Computed values

| Compound | Space group | System | Theory | Remark | Result | experiment |
|---|---|---|---|---|---|---|
| AuSn2 with Co on 2 of 8 Au sites | - | - | r2SCAN meta-GGA | - | volume change relative to the constituent elements -0.60 %; heat of formation -0.1122 eV/atom; E_hull (compound itself excluded from the hull) 0.0182 eV/atom | - |
| SrAlB3O7 | Cmme | - | r2SCAN meta-GGA | - | vibrational entropy at 50 K 4 J/(mol K); vibrational entropy at 100 K 20 J/(mol K); vibrational entropy at 200 K 71 J/(mol K); vibrational entropy at 298 K 126 J/(mol K); vibrational entropy at 600 K 274 J/(mol K); vibrational entropy at 1000 K 408 J/(mol K) | - |
| HfTi2AuC | P4/mmm | - | r2SCAN meta-GGA | - | E_above_hull 33 meV atom⁻¹; cohesive energy (E_coh) 6.06 eV per atom; Fermi-level density of states 0.37 per eV per atom; band-structure Sommerfeld coefficient γ_band 4.30 mJ/(mol K²); theoretical density 10.36 g/cm^3; E_form (SOC) -0.726 eV per atom | - |
| FeAs2 | Pnnm | P = 8 GPa | DFT (PBEsol) | - | frequency of the lowest Γ-point optical mode (negative values denote imaginary frequencies) 133.1 cm^-1; α_V/3 (300 K) 6.031 ppm/°C; thermodynamic Grüneisen parameter γ_th at room temperature 1.351; isobaric heat capacity C_p at room temperature 66.72 J/(mol K); entropy at 298.15 K 71.85 J/(mol K) | FeAs2 (Pnnm) at ambient pressure: heat capacity 17.8 cal/(mol K) (single crystal, 283 to 373 K, constant value given for the temperature range), standard entropy 80.1 J/(mol K) (298.15 K, evaluated compilation) |
| Ho3Os4Ge13 | Pm-3n | - | r2SCAN meta-GGA | 4f levels left out | E_above_hull 31 meV atom⁻¹; Fermi-level density of states 0.33 per eV per atom; band-structure Sommerfeld coefficient γ_band 15.4 mJ/(mol K²); theoretical density 10.01 g/cm^3; E_form (SOC) -0.329 eV per atom | - |
| Y3Ru2In | P4/mmm | [100] axis strained uniaxially by +2% | PBEsol+DMFT | - | Sommerfeld coefficient 7.902 mJ/(mol K²) | - |
| FePd4In5 | P4/mmm | - | PBEsol+DMFT | - | Sommerfeld coefficient 30.52 mJ/(mol K²) | - |
| CsNi(CN)2Cl | I4/mmm | - | r2SCAN meta-GGA | - | heat capacity C_v at 50 K 46.9 J/(mol K); heat capacity C_v at 100 K 80.5 J/(mol K); heat capacity C_v at 200 K 119.0 J/(mol K); heat capacity C_v at 298 K 136.5 J/(mol K); heat capacity C_v at 600 K 154.0 J/(mol K); heat capacity C_v at 1000 K 163.1 J/(mol K) | - |
| TiAl2 | Cmmm | - | r2SCAN meta-GGA | - | vibrational entropy at 50 K 1.5 J/(mol K); vibrational entropy at 100 K 11.4 J/(mol K); vibrational entropy at 200 K 40.8 J/(mol K); vibrational entropy at 298 K 65.1 J/(mol K); vibrational entropy at 600 K 113.4 J/(mol K); vibrational entropy at 1000 K 150.9 J/(mol K) | - |
| CoSi | Pnma | - | PBEsol+DMFT | - | Sommerfeld coefficient 4.628 mJ/(mol K²) | CoSi (P213): Sommerfeld coefficient 1 mJ/(mol K²) (at a low temperature, from the heat capacity, on a single crystal) |
| Mn8O | Fm-3m | - | PBEsol+DMFT | - | Sommerfeld coefficient 52.803 mJ/(mol K²) | - |
| Hf2Al3Ge2 | C2/m | - | r2SCAN meta-GGA | - | E_above_hull 99 meV atom⁻¹; cohesive energy (E_coh) 4.83 eV per atom; Fermi-level density of states 0.37 per eV per atom; band-structure Sommerfeld coefficient γ_band 6.16 mJ/(mol K²); theoretical density 8.04 g/cm^3; E_form (SOC) -0.366 eV per atom | - |
| La5P4Te | Immm | - | r²SCAN+rVV10 | - | E_above_hull 20 meV atom⁻¹; cohesive energy (E_coh) 5.63 eV per atom; Fermi-level density of states 0.23 per eV per atom; band-structure Sommerfeld coefficient γ_band 5.3 mJ/(mol K²); theoretical density 5.46 g/cm^3; E_form (SOC) -1.848 eV per atom | - |
| Sc2BC2 | I4/mmm | - | r2SCAN meta-GGA | - | E_above_hull 0.0 meV atom⁻¹; cohesive energy (E_coh) 6.60 eV per atom; Fermi-level density of states 0.35 per eV per atom; band-structure Sommerfeld coefficient γ_band 4.10 mJ/(mol K²); theoretical density 3.50 g/cm^3 | - |
| ScHfAg | Cmcm | - | r2SCAN meta-GGA | - | E_above_hull 55 meV atom⁻¹; cohesive energy (E_coh) 4.54 eV per atom; Fermi-level density of states 0.79 per eV per atom; band-structure Sommerfeld coefficient γ_band 5.61 mJ/(mol K²); theoretical density 8.87 g/cm^3; E_form (SOC) -0.124 eV per atom | - |
| TiAl2Si | I4/mmm | - | PBEsol+DMFT at 600 K with a fixed double counting | - | DMFT magnetic-ion character of the band-edge states (lesser of the two edge values, 0 if there is no gap or a broad band defines it) 0.00 %; electronic heat capacity coefficient by DMFT 5.36 mJ/(mol K²) | - |